Cr3C2 (Pnma) by vdW-DF2 => shear modulus (isotropic average) 136 GPa, orientation-averaged Young's modulus 349 GPa, Poisson coefficient ν in the isotropic approximation 0.285, c11 386 GPa, c12 181 GPa, c13 212 GPa [expt.: shear modulus = 182 GPa (polycrystal, ultrasonic interferometry), Young's modulus = 373 GPa (orthorhombic, ceramic), Poisson's ratio = 0.22 (orthorhombic)]
Fr2PuSe3 (C2/m) by r²SCAN+rVV10 => hull distance 51 meV per atom, ρ_calc 6.86 g/cm³, SOC-corrected formation energy -1.497 eV atom⁻¹
V2MoO8 (Cmm2) by r²SCAN + SOC => valence-band spin splitting 0.00 meV, spin-orbit-induced spin splitting in the conduction band 0.00 meV
Na3SbF6 (R3) by PBEsol (remark: doubtful) => harmonic mean of the directional hole effective masses 5.345 m₀
MoAs (P-6m2) by r2SCAN => wavelength of the reflectance dip 600 nm, R_min at the reflectivity dip 44 %
BaIrP (P213) by PBEsol + SOC => intrinsic resistivity at 300 K 82.0 μΩ·cm
ScCuSi (P-62m), species: O2 by r2SCAN => energy liberated on incorporation of O2 11.29 eV per molecule, O2 uptake by weight in the first reaction step 4.4 %
Sr2Au4Al3Ge (P-4m2), Si incorporated on the Ge sublattice, 1-in-4 replacement by r²SCAN+SOC (remark: doubtful: it includes the strain energy of another functional's geometry) => substitution energy E_sub 0.00 eV
epsilon-Ag2V4O11, Cl incorporated on the O sublattice, 4i site at (0.18, 0, 0.02) by r²SCAN with HSE06 band edges (remark: further charges may be stable) => (+1/0) defect level above the top of the valence band 1.87 eV, (+1/0) defect level below the bottom of the conduction band 0.03 eV
C6H7ClN2O3 (P21/c) by r²SCAN+rVV10 => mean atoms-in-molecules (AIM) basin volume for C 9.2 Å³, mean atoms-in-molecules (AIM) basin volume for H 4.7 Å³, mean atoms-in-molecules (AIM) basin volume for O 14.8 Å³, mean atoms-in-molecules (AIM) basin volume for N 10.3 Å³, mean atoms-in-molecules (AIM) basin volume for Cl 34.1 Å³
Rb2Sn2PSb (P3m1) by r2SCAN => calculated electronic band gap 0.49 eV
GaNbO4 (I-4) by PBEsol+U => lowest zone-center optical phonon frequency (negative if imaginary) 53.01 cm^-1
La2Pd4Al3Sn (P-4m2) by r2SCAN => E_f -0.88 eV atom⁻¹
Ga3AlO6 (P-1) by r2SCAN => conduction-band effective mass 0.31 m₀
LiTiO2 (Fddd) by r²SCAN+U => nearest-neighbour Li–O distance 2.04 Å, nearest-neighbour Ti–O distance 2.04 Å
MnCoIrGa (F-43m) by r2SCAN => net magnetic moment μ 0.00 μB per atom
Hf3CuSi3As3 (P4/nmm) by r2SCAN => bulk modulus B0 134 GPa
ScV3B8 (P6/mmm), neutral vanadium on the Sc site, 48-atom host supercell by PBEsol => near-Fermi-level density of states (DOS, window half-width ≈ 0.4 eV) 0.354 states/eV per atom
Ta4AlC3 (10-10) (P63/mmc) by r2SCAN => WF 3.79 eV
Ag2AuPS4 (Fmm2) by r2SCAN (remark: has imaginary modes) => ion-clamped dielectric constant 6.89, index of refraction (n) 2.62, birefringence magnitude 0.253, reflectance in the transparent region below the gap 0.201, electronic part of the polarisability (αel) 28.2 Å³ per formula unit, ωLO,max 595 cm^-1
Sr12Co4MnGa6RhAs6O18 (C222) by PBEsol => average volume per atom 14.7 A^3/atom
BaLu3 (P4/mmm), in the unit cell of BaLa3 by LDA => near-Fermi-level density of states (DOS, window half-width ≈ 0.2 eV) 2.175 states/eV per atom, mean Fermi speed 1.612 10⁵ m/s
bixbyite Ga2O3, temperature: 300, bands: hse06, carriers: electrons, doping: 19 by perturbation theory (r²SCAN) => ε∞ used in AMSET 3.9
La3CuO2S3 (Pnma), Co on Cu's site by r²SCAN with HSE06 band edges (remark: further charges may be stable) => ZPL position for hole capture by a center of charge 0 1.05 eV, relaxation energy E_rel (hole capture, initial charge 0) 0.37 eV, average vibrational quantum for hole capture by a center of charge 0 32 meV, Huang–Rhys factor (lower bound) for hole capture in the 0 charge state 11.4, classical nonradiative hole-trapping barrier (defect charge 0 before capture) 0.32 eV, peak emission energy Eem for hole capture at charge 0 (if radiative) 0.68 eV